First-principles data

1. RbCeMnSe$_{3}$ (Cmcm, No. 63): r²SCAN+rVV10 pressure derivative of the band gap -86.8 meV/GPa, calculated ∂E$_{g}$/∂(ln V) 1.99 eV, calculated V(∂E$_{g}$^dir/∂V) 1.97 eV, log-log slope of magnetic moment versus volume 0.06, bulk modulus under hydrostatic loading 23.0 GPa
2. LN-type zinc metatitanate, $\mathrm{V_{O}}$ defect: r²SCAN with HSE06 band edges (+2/0) thermodynamic transition level above the valence band edge 3.26 eV, (+2/0) thermodynamic transition level below the conduction band edge 1.31 eV, acceptor ionization energy (0/−1) 4.38 eV, (0/−1) thermodynamic transition level below the conduction band edge 0.18 eV
3. polar orthorhombic hafnium(IV) oxide (Pca2$_{1}$, No. 29), $\mathrm{Ti_{Hf}}$-$\mathrm{O_{i}}$ complex: HSE06 (remark: Ti_Hf–O_i(-6) may not be converged) (−4/−6) thermodynamic transition level above the valence band edge 5.88 eV, (−4/−6) thermodynamic transition level below the conduction band edge 0.20 eV
4. ordered Sn$_{0.5}$Ge$_{0.5}$ (P3m1, No. 156), at a pressure of 3 GPa: HSE06 calculated band gap E$_{g}$ 0.00 eV
5. Ca3In2Ge3 (Cmcm): r2SCAN Ca 3d PDOS at E$_{F}$ (states/eV/Ca atom) 0.24, In 5s PDOS at E$_{F}$ (states/eV/In atom) 0.039, In 5p PDOS at E$_{F}$ (states/eV/In atom) 0.15, Ge 4s PDOS at E$_{F}$ (states/eV/Ge atom) 0.036, Ge 4p PDOS at E$_{F}$ (states/eV/Ge atom) 0.24
6. LiAgIn$_{2}$Te$_{4}$ (I$\bar{4}$2m, No. 121): r²SCAN+rVV10 calculated smallest direct gap including spin–orbit coupling (SOC) 0.65 eV
7. LiScPdIn (F-43m): r2SCAN reflectance at 450 nm 46 %, reflectance at 550 nm 42 %, reflectance at 633 nm 52 %, reflectance at 650 nm 52 %
8. Ba$_{3}$In$_{2}$O$_{5}$Cl$_{2}$ (I4/mmm, No. 139), hole transport: HSE06 + spin-orbit coupling peak thermoelectric power factor per relaxation time at 300 K 9.1 ×10¹⁰ W/(m K² s), peak thermoelectric power factor per relaxation time at 600 K 18 ×10¹⁰ W/(m K² s), peak thermoelectric power factor per relaxation time at 900 K 25 ×10¹⁰ W/(m K² s)
9. magnesium chromate(VI) (Cmcm, No. 63), (011) surface plane, terminated by 4 O over Cr, from the bulk band edges: HSE06 surface IP 9.18 eV
10. NaCaAlF6 (P321): r2SCAN (remark: without LO-TO splitting) ω$_{max}$(Γ) 635 cm⁻¹
11. amorphous La oxynitride with 21% N: r²SCAN+rVV10 (remark: a learned potential made the glass) harmonic vibrational heat capacity per unit mass at 500 K 0.348 J/g·K, harmonic vibrational heat capacity per unit mass at 600 K 0.354 J/g·K
12. Cs$_{3}$CaHg$_{2}$F$_{9}$ (P$\bar{3}$m1, No. 164): r2SCAN NN Ca–F separation 2.24 Å, NN Hg–F separation 2.30 Å, NN Cs–F separation 3.19 Å
13. cubic copper niobium selenide (100) grown on cubic gallium arsenide (100), lattice match 2: r²SCAN+rVV10 work per unit area to separate the interface into two free surfaces 0.817 J m⁻², shortest interatomic distance across the interface 2.31 Å, interface dipole Δ -0.301 eV
14. LaOSe (Cmce, No. 64): HSE06 + spin-orbit coupling undoped a-axis Seebeck coefficient at 900 K -133 uV/K, intrinsic Seebeck coefficient along the b axis at 900 K -116 uV/K, c-axis Seebeck coefficient α$_{c}$ (undoped, T = 900 K) -138 uV/K
15. YHf$_{2}$B$_{6}$ (P6/mmm, No. 191): r2SCAN (remark: metallic, and in good metals electrons carry most of the heat) Wiedemann–Franz estimate of κ$_{e}$ at T = 300 K 98 W/m-K, bulk/shear modulus ratio 1.01, longitudinal sound velocity 7.62 km s⁻¹, transverse wave speed c$_{T}$ 4.98 km s⁻¹, mean acoustic wave velocity 5.46 km s⁻¹, Θ$_{D}$ 740 K, minimum phonon thermal conductivity 2.0 W/m-K
16. Hf$_{2}$CuAl (P4/mmm, No. 123): r2SCAN spectral width of the indefinite-permittivity range 0.00 eV, average imaginary part of the interband relative permittivity (800–2500 nm) 41
17. dirhodium trioxide (R$\bar{3}$c, No. 167), geometry: r2SCAN: TASK calculated minimum direct band gap 1.14 eV [experiment: Rh2O3 (III, Pbca): band gap = 1.2 eV]
18. Fr2PdP (Amm2): HSE06 calculated band gap E$_{g}$ 0.00 eV
19. Zr$_{6}$N$_{7}$(013) surface (Cmcm, No. 63): r2SCAN electron work function 3.73 eV
20. NaSrFeF$_{6}$ (P2$_{1}$2$_{1}$2$_{1}$, No. 19): r²SCAN+U elastic modulus c$_{11}$ 69.2 GPa, elastic modulus c$_{12}$ 29.4 GPa, elastic modulus c$_{13}$ 38.9 GPa, elastic modulus c$_{22}$ 51.4 GPa, elastic modulus c$_{23}$ 28.7 GPa, elastic modulus c$_{33}$ 76.3 GPa
21. Sr$_{2}$PtH$_{4}$ (I4/mmm, No. 139): PBEsol conduction-band effective mass 0.38 mₑ
22. MgVB$_{4}$ (P6/mmm, No. 191): r2SCAN mean Bader atomic volume of magnesium 4.9 Å³, mean Bader atomic volume of vanadium 8.3 Å³, mean Bader atomic volume of boron 9.8 Å³
23. TiSnO$_{4}$ (P$\bar{4}$2$_{1}$m, No. 113): r2SCAN elastic shear modulus 107 GPa, tensile modulus 275 GPa
24. Lu$_{2}$WO$_{6}$ (P2$_{1}$2$_{1}$2$_{1}$, No. 19), $\mathrm{O_{i}}$ defect, growth conditions most conducive to defect formation: r²SCAN with HSE06 band edges formation energy in the +2 charge state with the Fermi level at the valence band maximum -0.49 eV, formation energy in the +1 charge state with the Fermi level at the valence band maximum 0.75 eV, formation energy in the 0 charge state with the Fermi level at the valence band maximum 2.29 eV, formation energy in the -1 charge state with the Fermi level at the valence band maximum 5.12 eV, formation energy in the -2 charge state with the Fermi level at the valence band maximum 7.58 eV
25. Ra$_{2}$In$_{2}$O$_{5}$ (Ima2, No. 46), $\mathrm{Cl_{O}}$ defect, 8c position, (x, y, z) = (0.14, 0.05, 0.48), growth chemical potentials minimizing the defect's E$_{form}$: r²SCAN with HSE06 band edges formation energy in the 0 charge state with the Fermi level at the valence band maximum 1.66 eV, formation energy in the -1 charge state with the Fermi level at the valence band maximum 3.96 eV
26. HgGeSe (P2$_{1}$/m, No. 11): r²SCAN+rVV10 average imaginary part of the interband relative permittivity (800–2500 nm) 20
27. α-elemental chromium: optB86b-vdW volume 11.4 Å³ per atom [experiment: volume = 11.99 Å³/atom (diffraction)]
28. non-crystalline Al$_{0.61}$Zr$_{0.25}$Ti$_{0.14}$O$_{x}$: r²SCAN+rVV10 (remark: a learned potential made the glass) dens. 3.96 g/cm³
29. CaTmInCl$_{6}$ (P$\bar{3}$1c, No. 163): r²SCAN+rVV10 VB1–VB2 splitting 0.37 eV
30. Sc$_{2}$CuIn (P4/mmm, No. 123): r2SCAN indium 5p occupation number per atom 2.6, indium 5p band centre (filled states only, Fermi level at zero) -2.57 eV
31. LuY$_{3}$O$_{6}$ (C2, No. 5), T/K = 300: r2SCAN frequency at which the normalised accumulated lattice thermal conductivity reaches 50% 54 cm⁻¹, frequency at which the normalised accumulated lattice thermal conductivity reaches 90% 96 cm⁻¹
32. GaSn$_{2}$Sb (I$\bar{4}$2d, No. 122): r²SCAN+rVV10 elongation ratio of the Wulff shape 1, equilibrium morphology flatness 1.02, weighted surface energy γ̄ (Wulff shape) 0.65 J m⁻², formation energy at a particle size of 5 nm 0.145 eV atom⁻¹, sphericity of the equilibrium crystal shape 0.94, relative area of the {001} form in the equilibrium morphology 3.8 %